First-principles data

[DFT (r2SCAN)] Pd2ZrIn (P63/mmc): plasma frequency = 4.57 eV, root-mean-square Fermi velocity = 4.95 ×10⁵ m/s, ρλ = 12.3 ×10⁻¹⁶ Ω m², minimum unscreened plasma frequency = 4.14 eV, largest intraband plasma frequency = 4.78 eV, ρ0λ along the best axis = 11.6 ×10⁻¹⁶ Ω m²
[r2SCAN with HSE06 band edges] Mg2Mo3O8 (P63mc), Cr on Mg's site, site 2b at 1/3 2/3 0 (remark: further charges may be stable): ZPL energy for electron capture by the +2 charge state = 1.14 eV, relaxation energy for electron capture in charge state +2 = 0.44 eV, mean energy of the phonons coupled to electron capture by a center of charge +2 = 56 meV, lower bound on the Huang–Rhys factor S for electron capture in charge state +2 = 7.8, classical energy barrier to non-radiative electron capture by the defect in charge state +2 = 0.29 eV, PL peak position for radiative electron capture by the +2 charge state = 0.71 eV
[DFT (r2SCAN)] SnGa (P-6m2, No. 187) (remark: doubtful): average electron speed at the Fermi level = 13.37 10⁵ m/s
[DFT (r2SCAN)] Zn9Mg2Ba (R-3m, No. 166): interband imaginary permittivity ε″ at 3 eV = 11, interband imaginary permittivity ε″ at 5 eV = 2.5
[r2SCAN+rVV10] TmDy3Na4Se8 (R-3m, No. 166): formation energy per atom = -1.99 eV per atom
[DFT (r2SCAN)] Ta5N3 (P-3c1): formation energy per atom = -1.05 eV per atom
[r2SCAN+SOC] Cs4TlCl5 (I4), +1.2% uniaxial strain along [100]: average volume per atom = 41.2 A^3/atom
[DFT (r2SCAN)] Heusler AlTiZr2: site-projected magnetic moment of Zr = 0.17 μB, site-projected magnetic moment of Ti = 1.61 μB, site-projected magnetic moment of Al = -0.07 μB
[DFT-PBEsol] Ba2SrZn (P4/mmm): min. optical phonon freq. at Γ (imag. as negative) = 48.91 cm⁻¹, phonon contribution to the basal-plane electrical resistivity at room temperature = 49.09 uOhm cm, ρc (phonon-limited, 300 K) = 77.94 uOhm cm, total EPC strength λ = 0.463, electronic mean free path at room temperature = 4.031 nm
[SCAN] theta-CuAl2 (I4/mcm): average volume per atom = 14.2 A^3/atom; vs experiment: volume = 14.96 Å³/atom (diffraction)
[DFT-PBEsol] NbZr3N2 (Amm2, No. 38), (1 2 0) facet: surface energy = 2.24 J m-2
[DFT (r2SCAN)] EuY3P4O16 (Cm, No. 8): m*h,b = 23 m_0
[HSE06 with spin–orbit coupling] junction between InGaP (In content 31.25%) and In0.4375Al0.5Ga0.0625P on GaAs(001): conduction-band edge of In0.4375Al0.5Ga0.0625P above that of In0.3125Ga0.6875P = -0.135 eV, valence-band edge of In0.3125Ga0.6875P above that of In0.4375Al0.5Ga0.0625P = 0.340 eV, computed bandgap of In0.3125Ga0.6875P = 1.960 eV, computed bandgap of In0.4375Al0.5Ga0.0625P = 2.164 eV
[r2SCAN+rVV10 with HSE06 band edges] rock-salt SrS, sodium substituting for strontium (remark: further charges may be stable): 300 K emission peak width (FWHM) for capture of a CBM electron by the 0 charge state = 0.39 eV
[DFT (r2SCAN)] AlMnOs2 (Fm-3m, No. 225): ħω_p (intraband, unscreened) = 2.94 eV, lowest plasmon excitation energy = 21.62 eV, αs (opaque sample) = 44 %, visible light transmission (VLT) through a 10 nm film = 13 %, mean interband ε″ (800–2500 nm) = 29
[r2SCAN+U+rVV10] InMnCsCl6 (P312, No. 149): formation energy per atom = -1.69 eV per atom